DFT-r2SCAN predicts that K₂Os(OH)₆ (P-1) has a distance to the convex hull of 30 meV atom⁻¹, an atomization energy per atom of 3.97 eV/atom, a ρ_calc of 4.10 g/cm3 and an energy of formation including the spin-orbit interaction of -1.246 eV/atom.
PET-OMat-S (machine-learned potential) gives MnVO4 (Cmmm) an atomic volume of 10.0 Å3/atom.
When C5H9NO3S (P1) at ambient pressure is measured, the volume is 9.70 Å³/atom (298 K, diffraction). optB88-vdW gives C₅H₉NO₃S (P1) (at 3 GPa) an atomic volume of 8.0 Å3/atom.
DFT-HSE06 predicts that Na₂LiPdF₆ (P2₁/c) has a highest Pd on-site moment magnitude within atom-centered spheres of 0.62 μ_B and a highest F on-site moment magnitude within atom-centered spheres of 0.11 μ_B.
DFT-r2SCAN predicts that Mg₃Te₂Cl₂ (I2₁3) has an electron effective mass of 0.71 m_0.
DFT-r2SCAN gives Ca₂Cu₅Al₅ (Pmmm) a shear modulus G of 61.7 GPa, a modulus of elasticity of 151 GPa, a negative ratio of transverse to axial strain of 0.23, a ρ_calc of 4.48 g/cm3, a hydrostatic bulk modulus of 91.1 GPa and an elastic anisotropy index Aᵁ of 0.09.
DFT-r2SCAN predicts that EuAlF₅ (Immm) has an electron m* (∥ b) of 0.53 m_0, an electron effective mass m_e* along the a direction of 0.56 m_0 and a c-axis electron effective mass of 0.60 m_0.
r2SCAN+rVV10 gives FrLiMgPo₂ (I-4m2) an electron effective mass of 0.15 m_0.